formula  symmetry  system  method  result  observed
monoclinic La4Sb2AsSe  P2/m  -  r2SCAN+rVV10  E above hull 17 meV per atom; cohesive energy of the solid 5.34 eV atom⁻¹; DOS at EF 0.28 per eV per atom; band value of the electronic specific heat coefficient 5.36 mJ/(mol K²); volumetric mass density 6.24 g/cc; formation energy E_f calculated with spin–orbit coupling (SOC) -1.804 eV atom⁻¹  -
hexagonal FeMn3Ta2  P6_3/mmc  double counting: fixed, bands: pbesol, kelvin: 600  PBEsol+DMFT at 600 K with a fixed double counting  magnetic-ion share of the DMFT DOS at the gap edge where that share is smaller (0 if gapless or if a wide band sets the gap) 0.00 %; electronic heat capacity coefficient by DMFT 40.8 mJ/(mol K²)  -
BaSrF4  P4/mmm  -  r2SCAN  phonon contribution to the entropy (T = 50 K) 13.8 J/(mol K); phonon contribution to the entropy (T = 100 K) 52.2 J/(mol K); phonon contribution to the entropy (T = 200 K) 125.4 J/(mol K); phonon contribution to the entropy (T = 298 K) 178.2 J/(mol K); phonon contribution to the entropy (T = 600 K) 277.8 J/(mol K); phonon contribution to the entropy (T = 1000 K) 353.4 J/(mol K)  -
HfTiSi  P-62m  -  PBEsol+DMFT  linear specific heat coefficient γ 3.579 mJ/(mol K²)  -
monoclinic CdHg2Se3  Cc  -  r2SCAN+rVV10  E above hull 20 meV per atom; cohesive energy of the solid 2.21 eV atom⁻¹; DOS at EF 0.004 per eV per atom; band value of the electronic specific heat coefficient 0.054 mJ/(mol K²); volumetric mass density 7.21 g/cc; formation energy E_f calculated with spin–orbit coupling (SOC) -0.399 eV atom⁻¹  -
orthorhombic ScLa5  Cmmm  -  r2SCAN  E above hull 35 meV per atom; cohesive energy of the solid 3.91 eV atom⁻¹; DOS at EF 1.16 per eV per atom; band value of the electronic specific heat coefficient 16.38 mJ/(mol K²); volumetric mass density 5.75 g/cc  -
tetragonal PtRhW  I4mm  -  r2SCAN  E above hull 57 meV per atom; cohesive energy of the solid 6.61 eV atom⁻¹; DOS at EF 0.70 per eV per atom; band value of the electronic specific heat coefficient 4.95 mJ/(mol K²); volumetric mass density 17.96 g/cc; formation energy E_f calculated with spin–orbit coupling (SOC) -0.232 eV atom⁻¹  -
monoclinic CuSr2Cl6  P2_1/c  -  r2SCAN+rVV10  phonon contribution to the entropy (T = 50 K) 41.4 J/(mol K); phonon contribution to the entropy (T = 100 K) 120.6 J/(mol K); phonon contribution to the entropy (T = 200 K) 244.8 J/(mol K); phonon contribution to the entropy (T = 298 K) 328.5 J/(mol K); phonon contribution to the entropy (T = 600 K) 480.6 J/(mol K); phonon contribution to the entropy (T = 1000 K) 594.0 J/(mol K)  -
ferroelectric LiTaO3  R3c  -  r2SCAN  CV,m at 50 K 11.0 J/(mol K); CV,m at 100 K 34.5 J/(mol K); CV,m at 200 K 73.5 J/(mol K); CV,m at 298 K 94.0 J/(mol K); CV,m at 600 K 115.0 J/(mol K); CV,m at 1000 K 121.0 J/(mol K)  heat capacity = 102 J/(mol K) (single crystal)
orthorhombic Al5Pd3La2  Ibam  -  r2SCAN  E above hull 21 meV per atom; cohesive energy of the solid 4.63 eV atom⁻¹; DOS at EF 0.50 per eV per atom; band value of the electronic specific heat coefficient 11.8 mJ/(mol K²); volumetric mass density 6.12 g/cc  -
cubic ZnPdHfMg  F-43m  -  r2SCAN  E above hull 31 meV per atom; cohesive energy of the solid 3.87 eV atom⁻¹; DOS at EF 0.48 per eV per atom; band value of the electronic specific heat coefficient 4.52 mJ/(mol K²); volumetric mass density 9.16 g/cc; formation energy E_f calculated with spin–orbit coupling (SOC) -0.456 eV atom⁻¹  -
SrAu3Sb  Cmcm  -  r2SCAN+rVV10  E above hull 78 meV per atom; cohesive energy of the solid 3.76 eV atom⁻¹; DOS at EF 0.35 per eV per atom; band value of the electronic specific heat coefficient 4.10 mJ/(mol K²); volumetric mass density 11.12 g/cc; formation energy E_f calculated with spin–orbit coupling (SOC) -0.523 eV atom⁻¹  -
ThMoSi2  Pnma  -  r2SCAN, harmonic, at constant volume  r2SCAN harmonic phonon heat capacity at 298 K 89.2 J/(mol K)  -
tetragonal AlZr5  P4/mmm  -  r2SCAN  E above hull 95 meV per atom; cohesive energy of the solid 5.45 eV atom⁻¹; DOS at EF 1.08 per eV per atom; band value of the electronic specific heat coefficient 15.30 mJ/(mol K²); volumetric mass density 6.07 g/cc  -
monoclinic Ga4Rh4La3  C2/m  -  r2SCAN  E above hull 87 meV per atom; cohesive energy of the solid 4.89 eV atom⁻¹; DOS at EF 0.69 per eV per atom; band value of the electronic specific heat coefficient 17.9 mJ/(mol K²); volumetric mass density 7.98 g/cc  -
hexagonal PdMgLa  P-62m  -  r2SCAN  E above hull 0.0 meV per atom; cohesive energy of the solid 3.91 eV atom⁻¹; DOS at EF 0.72 per eV per atom; band value of the electronic specific heat coefficient 5.10 mJ/(mol K²); volumetric mass density 6.21 g/cc  -
monoclinic MnCa3O4  C2/m  -  r2SCAN+U  phonon contribution to the entropy (T = 50 K) 5.6 J/(mol K); phonon contribution to the entropy (T = 100 K) 33.6 J/(mol K); phonon contribution to the entropy (T = 200 K) 106.4 J/(mol K); phonon contribution to the entropy (T = 298 K) 168.8 J/(mol K); phonon contribution to the entropy (T = 600 K) 295.2 J/(mol K); phonon contribution to the entropy (T = 1000 K) 394.4 J/(mol K)  -
tetragonal Pd9NiFe2  P4/mmm  -  r2SCAN  E above hull 38 meV per atom; cohesive energy of the solid 4.34 eV atom⁻¹; DOS at EF 0.77 per eV per atom; band value of the electronic specific heat coefficient 21.7 mJ/(mol K²); volumetric mass density 10.94 g/cc  -
rhombohedral Al4Ir2RhLa  R-3m  -  r2SCAN  E above hull 50 meV per atom; cohesive energy of the solid 5.70 eV atom⁻¹; DOS at EF 0.35 per eV per atom; band value of the electronic specific heat coefficient 6.56 mJ/(mol K²); volumetric mass density 8.77 g/cc; formation energy E_f calculated with spin–orbit coupling (SOC) -0.936 eV atom⁻¹  -
La2Rh4ZnSi3  P-4m2  -  r2SCAN  E above hull 38 meV per atom; cohesive energy of the solid 5.51 eV atom⁻¹; DOS at EF 0.64 per eV per atom; band value of the electronic specific heat coefficient 15.1 mJ/(mol K²); volumetric mass density 7.87 g/cc  -
Ba2SbCl  R-3m  -  PET-OMAD-S (machine-learned potential)  lowest zone-center optical phonon frequency (negative if imaginary) 71.01 1/cm; linear CTE α_avg (300 K) 26.82 ppm/K; Grüneisen γ(300 K) 1.629; Cp at 300 K 102.24 J/(mol K); entropy at 298.15 K 200.56 J/(mol K)  -
cubic Ni4Cu3AgO12  Im-3  -  r2SCAN+U  E above hull 96 meV per atom; DOS at EF 0.63 per eV per atom; band value of the electronic specific heat coefficient 29.8 mJ/(mol K²); volumetric mass density 6.49 g/cc  -
hexagonal AlRuU  P-62m  -  r2SCAN  cohesive energy of the solid 5.59 eV atom⁻¹; DOS at EF 1.03 per eV per atom; band value of the electronic specific heat coefficient 7.29 mJ/(mol K²); volumetric mass density 11.01 g/cc; formation energy E_f calculated with spin–orbit coupling (SOC) -0.514 eV atom⁻¹  Sommerfeld coefficient = 45 mJ/(mol K²)
monoclinic SnCa2Ge  P2_1/m  -  r2SCAN  E above hull 17 meV per atom; cohesive energy of the solid 3.56 eV atom⁻¹; DOS at EF 0.38 per eV per atom; band value of the electronic specific heat coefficient 3.60 mJ/(mol K²); volumetric mass density 4.10 g/cc; formation energy E_f calculated with spin–orbit coupling (SOC) -0.737 eV atom⁻¹  -
orthorhombic PtNiFe4  Pmmm  -  r2SCAN  E above hull 61 meV per atom; cohesive energy of the solid 4.95 eV atom⁻¹; DOS at EF 0.57 per eV per atom; band value of the electronic specific heat coefficient 8.10 mJ/(mol K²); volumetric mass density 10.57 g/cc; formation energy E_f calculated with spin–orbit coupling (SOC) -0.114 eV atom⁻¹  -
Ba2RhPt4Sb3  P-4m2  -  r2SCAN  E above hull 95 meV per atom; cohesive energy of the solid 4.71 eV atom⁻¹; DOS at EF 0.58 per eV per atom; band value of the electronic specific heat coefficient 13.7 mJ/(mol K²); volumetric mass density 10.84 g/cc; formation energy E_f calculated with spin–orbit coupling (SOC) -0.694 eV atom⁻¹  -
Y2Ni2Si  C2/c  -  r2SCAN  E above hull 20 meV per atom; cohesive energy of the solid 5.08 eV atom⁻¹; DOS at EF 0.61 per eV per atom; band value of the electronic specific heat coefficient 7.15 mJ/(mol K²); volumetric mass density 6.05 g/cc  -
GaSbO4  Cmmm  -  r2SCAN, quasi-harmonic to first order, at constant pressure, with the electrons' part, if any  heat capacity at constant pressure at 300 K (r2SCAN) 108.6 J/(mol K)  -
AlB2-type NbB2  -  -  PBEsol+DMFT  linear specific heat coefficient γ 2.607 mJ/(mol K²)  Sommerfeld coefficient = 2.331 mJ/(mol K²)
Ti6CuGa  P4/mmm  -  a learned potential, harmonic, at constant volume, without any electrons' part, on a structure that the potential relaxed and DFT didn't  constant-volume heat capacity CV at 298 K (MLIP, harmonic approximation) 185.6 J/(mol K)  -
tetragonal Pd5Mn2Mg  I4/mmm  -  r2SCAN  E above hull 7 meV per atom; cohesive energy of the solid 4.11 eV atom⁻¹; DOS at EF 0.26 per eV per atom; band value of the electronic specific heat coefficient 4.96 mJ/(mol K²); volumetric mass density 9.21 g/cc  -
tetragonal FeLaCN  P4/nmm  -  PBEsol+DMFT  linear specific heat coefficient γ 4.936 mJ/(mol K²)  -